r²SCAN+rVV10 gives trigonal GaSnInF6 [P3] (remark: doubtful) a formation energy from the elements of -2.5 eV/atom. r²SCAN+rVV10 predicts that a (10-1)-oriented monoclinic Nb2S3 surface [P2_1/m] has a work function Φ of 4.9 eV. r²SCAN with HSE06 band edges predicts that N vacancy in Mg4P6N12S [I-43m] (in the growth that favours it most) has a formation energy in the -3 charge state with the Fermi level at the valence band maximum of 19.30 eV. r2SCAN gives skutterudite-type FeAs3 a bulk elastic modulus of 105 GPa. HSE06 gives a substitutional Al impurity at the Ge site in wurtzite-stannite CdCu2GeS4 a (-/0) level relative to the valence band maximum of 0.09 eV and a (-/0) level's depth below the conduction band minimum of 1.59 eV. r²SCAN+D3(BJ)-ATM gives monoclinic C2H6Br2SSe [P2_1/c] (at 1 GPa) a cell volume per atom of 14 Å^3/atom. In experiments on C2H6Br2SSe (P21/c) at ambient pressure, the volume is 14.88 Å³/atom (100 K, diffraction). PBE0 gives a substitutional Ge impurity at the Y site in cubic Y2O3 a (-/+) level relative to the valence band maximum of 4.03 eV. r²SCAN+U gives Rb4CuCo2O7 [P-1] an effective electron mass m*e (∥ [01−1]) of 20 m_0 and an effective electron mass at 2° to the [011] direction of 41 m_0. r²SCAN+rVV10 predicts that amorphous Ge38Sb23Se39 (remark: a learned potential made the glass; this method failed its lab check; its conductivities tend to be low) has a kAF (T = 300 K) of 0.177 W/mK and a coefficient of thermal diffusivity at 300 K of 0.126 mm²/s. r2SCAN gives monoclinic Cu2PdSc8 [C2/m] a Sc-3d N(EF) per eV per Sc atom of 0.64, a Pd-4d N(EF) per eV per Pd atom of 0.23 and a Cu-3d N(EF) per eV per Cu atom of 0.061. r2SCAN predicts that PdSnAs [P21/c] has a stiffness matrix element C44 of 70.3 GPa, a stiffness matrix element C55 of 68.1 GPa, a stiffness matrix element C66 of 25.9 GPa, a stiffness matrix element C15 of 3.7 GPa, a stiffness matrix element C25 of -0.4 GPa and a stiffness matrix element C35 of -4.1 GPa. r2SCAN gives Sc6SiSe5 [C2/m] a reflectance at 450 nm of 28 %, a reflectance at 550 nm of 27 %, a reflectance at 633 nm of 21 % and a reflectance at 650 nm of 21 %.